First-principles data

- ZrU3Rb2O12 [R-3m]: r2SCAN atomic volume 18.6 A^3/atom
- IrSnGe [F-43m]: r2SCAN atomic volume 19.5 A^3/atom
- AgPt3Ca2Ge4 [P-4m2]: r2SCAN atomic volume 19.1 A^3/atom
- Zr2C (dizirconium carbide) [P-3m1]: r2SCAN+SOC atomic volume 17.5 A^3/atom
- NaUO3 [Pnma]: r2SCAN+U atomic volume 14.1 A^3/atom; vs lab value: volume 14.14 Å³/atom (diffraction)
- SrAl2O4 [Pnma], at 5 GPa: HSE06 atomic volume 9.8 A^3/atom; vs lab value: SrAl2O4 (P21) at ambient pressure: volume 13.71 Å³/atom (diffraction)
- Mg8Ga3Sn3 [P-1]: r2SCAN atomic volume 21.4 A^3/atom
- Co3Pt4Cu5 [P3m1]: EAM (force field) atomic volume 12.7 A^3/atom
- WTa2 [P4/nmm]: PET-OMat-S (machine-learned potential) atomic volume 17.5 A^3/atom
- KDy3S4 [P63/mmc]: r2SCAN atomic volume 23.1 A^3/atom
- SrCuAl [C2/m]: r2SCAN atomic volume 24.4 A^3/atom
- VNa2KO4 [I-42m], under 5 GPa pressure: PET-MAD-S 1.6 (machine-learned potential) atomic volume 13.6 A^3/atom
- Zn4OF6 [P42/nmc]: r2SCAN atomic volume 10.8 A^3/atom
- Ca7Ag24AuF48 [Cmm2]: r2SCAN atomic volume 15.9 A^3/atom
- LaPt3Ge [P4mm]: r2SCAN atomic volume 19.4 A^3/atom
- defect chalcopyrite manganese selenogallate, parallel spin configuration: PBEsol atomic volume 24.1 A^3/atom; vs lab value: MnGa2Se4 (I-4): volume 24.76 Å³/atom (diffraction)